r²SCAN shifted to the HSE06 gap predicts that CaLaF5 (C2/c) has a refractive index at 589 nm in a direction 39° from the a axis of 1.53, a refractive index n_b at 589 nm of 1.56 and a n (λ = 589 nm, E at 42° to c) of 1.57. r²SCAN+rVV10 shifted to the HSE06 gap gives TlNiSbS3 (P2_1/m) a RI at 589 nm (vibration direction 11° from b) of 2.75, a refractive index at 589 nm in a direction 15° from the a axis of 2.80 and a 589 nm index of refraction with vibration direction nearly normal to (001) of 3.50. r²SCAN shifted to the HSE06 gap predicts that RbTlGeO2S (P-1) has a 589 nm index of refraction with vibration direction nearly normal to (001) of 2.07, a RI at 589 nm (vibration direction 41° from b) of 2.15 and a refractive index at 589 nm in a direction 15° from the a axis of 2.18. r²SCAN+U shifted to the HSE06 gap gives RbKUF6 (P-31c) an ordinary index n_o at 589 nm (E ⊥ c) of 1.43 and a real part of the refractive index for E ∥ c at 589 nm of 1.41. r²SCAN+rVV10 shifted to the HSE06 gap gives Sm3CBr5 (P-1) a RI at 589 nm (vibration direction 3° from b) of 1.97, a refractive index at 589 nm for light polarized almost perpendicular to the bc plane of 2.60 and a n (λ = 589 nm, E at 22° to c) of 3.72. r²SCAN+rVV10 shifted to the HSE06 gap gives C14H12BrF3O2 (P21) a n (λ = 589 nm, E at 34° to c) of 1.62, a refractive index n_b at 589 nm of 1.74 and a refractive index at 589 nm in a direction 14° from the a axis of 1.75. r²SCAN+rVV10 shifted to the HSE06 gap gives C12H10N4O6 (C2/c) a refractive index n_b at 589 nm of 1.65, a real part of the refractive index for E ∥ c at 589 nm of 2.05 and a refractive index along a* (λ = 589 nm) of 2.18. r²SCAN shifted to the HSE06 gap gives PbBAsO5 (P3_1) an ordinary index n_o at 589 nm (E ⊥ c) of 1.92 and a real part of the refractive index for E ∥ c at 589 nm of 1.96. r²SCAN+rVV10 shifted to the HSE06 gap predicts that Ba2SnS4 (Ama2) has a n (E ∥ a, λ = 589 nm) of 2.31, a refractive index n_b at 589 nm of 2.26 and a real part of the refractive index for E ∥ c at 589 nm of 2.34. r²SCAN+rVV10 shifted to the HSE06 gap gives C4H11NO4 (Pca2_1) a n (E ∥ a, λ = 589 nm) of 1.60, a refractive index n_b at 589 nm of 1.56 and a real part of the refractive index for E ∥ c at 589 nm of 1.52. r²SCAN+rVV10 shifted to the HSE06 gap gives C5H9N2NaO6 (P-1) a RI at 589 nm (vibration direction 3° from b) of 1.46, a refractive index at 589 nm in a direction 30° from the a axis of 1.79 and a n (λ = 589 nm, E at 24° to c) of 2.34. r²SCAN shifted to the HSE06 gap gives Zn2MnPd2O8 (C2/m) a refractive index at 589 nm in a direction 4° from the a axis of 2.61, a refractive index n_b at 589 nm of 2.82 and a 589 nm index of refraction with vibration direction nearly normal to (001) of 2.89. r²SCAN+rVV10 shifted to the HSE06 gap predicts that Na2BiAuCl6 (P1) has a n (λ = 589 nm, E at 16° to c) of 1.91, a RI at 589 nm (vibration direction 64° from b) of 1.94 and a refractive index at 589 nm in a direction 29° from the a axis of 2.02. r²SCAN+rVV10 shifted to the HSE06 gap predicts that YCuTe2 (Pnma) has a n (E ∥ a, λ = 589 nm) of 4.07, a refractive index n_b at 589 nm of 4.44 and a real part of the refractive index for E ∥ c at 589 nm of 4.64. r²SCAN shifted to the HSE06 gap predicts that CaO2 (Immm) has a n (E ∥ a, λ = 589 nm) of 1.64, a refractive index n_b at 589 nm of 1.86 and a real part of the refractive index for E ∥ c at 589 nm of 1.67. Experiment gives CaO2 (tetragonal, I4/mmm) a refractive index of 1.895 (at 589 nm). r²SCAN shifted to the HSE06 gap predicts that ordered PbZr0.5Ti0.5O3 (R3) has an ordinary index n_o at 589 nm (E ⊥ c) of 2.48 and a real part of the refractive index for E ∥ c at 589 nm of 2.39. Experiment gives PbZr0.5Ti0.5O3 (alloy, P4mm) a refractive index of 2.54 (film, ellipsometry at 633 nm).